Simulation summary

With PBEsol, we obtain for sphalerite-type CdSe an atomic volume of 28 Å^3/atom. In the lab, CdSe (P63mc) shows a volume of 28.05 Å³/atom (diffraction).

Calculations on 3R-CaSi2 (R-3m) (+2.4% uniaxial strain along [11-20]) with r2SCAN yield an atomic volume of 23 Å^3/atom. As measured, unstrained CaSi2 (P-3m1) has a volume of 22.25 Å³/atom (diffraction).

With r2SCAN, we obtain for Dy2O2Te (Pnma) (spin polarisation off) an atomic volume of 20 Å^3/atom. As measured, Dy2O2Te (I4/mmm) has a volume of 19.09 Å³/atom (diffraction).

With PBE, we obtain for UPt2Si2 (P4/nmm) an atomic volume of 18 Å^3/atom. In the lab, it shows a volume of 17.07 Å³/atom (diffraction).

With r2SCAN+rVV10, we obtain for alpha-CsPbBr3 an atomic volume of 41 Å^3/atom. Experiment gives it a volume of 40.45 Å³/atom (diffraction).

With PBE, we obtain for Be5Ge3Si2N10 (Pm) an atomic volume of 9 Å^3/atom.

With rigid-ion Morse (force field), we obtain for monoclinic ZrO2 (P21/c) (at 3 GPa) an atomic volume of 12 Å^3/atom. When ZrO2 (P21/c) at ambient pressure is measured, the volume is 11.70 Å³/atom (diffraction).

Calculations on CoTe (P63/mmc) with PBE yield an atomic volume of 17 Å^3/atom.

Calculations on diamond cubic Si (Fd-3m) with LDA yield an atomic volume of 20 Å^3/atom. In the lab, it shows a volume of 20.02 Å³/atom (300 K, diffraction).

With r2SCAN, we obtain for pyrochlore Mn2Sc2O7 an atomic volume of 10 Å^3/atom.

With PBEsol, we obtain for KF (Fm-3m) an atomic volume of 19 Å^3/atom. Experimentally, it has a volume of 19.11 Å³/atom (diffraction).

Calculations on Co6NiPt (Fm-3m) with r2SCAN yield an atomic volume of 12 Å^3/atom.

Calculations on NaAg3Cl4 (Pm-3m) with PET-OMAD-S (machine-learned potential) yield an atomic volume of 20 Å^3/atom.

With PBE, we obtain for ScCrCo6C (F-43m) an atomic volume of 11 Å^3/atom.

With r2SCAN+rVV10, we obtain for behierite (TaBO4) an atomic volume of 9 Å^3/atom. Measurements on it find a volume of 8.82 Å³/atom (diffraction).

Calculations on YScSi2O7 (C2) with PET-OMat-S (machine-learned potential) yield an atomic volume of 12 Å^3/atom.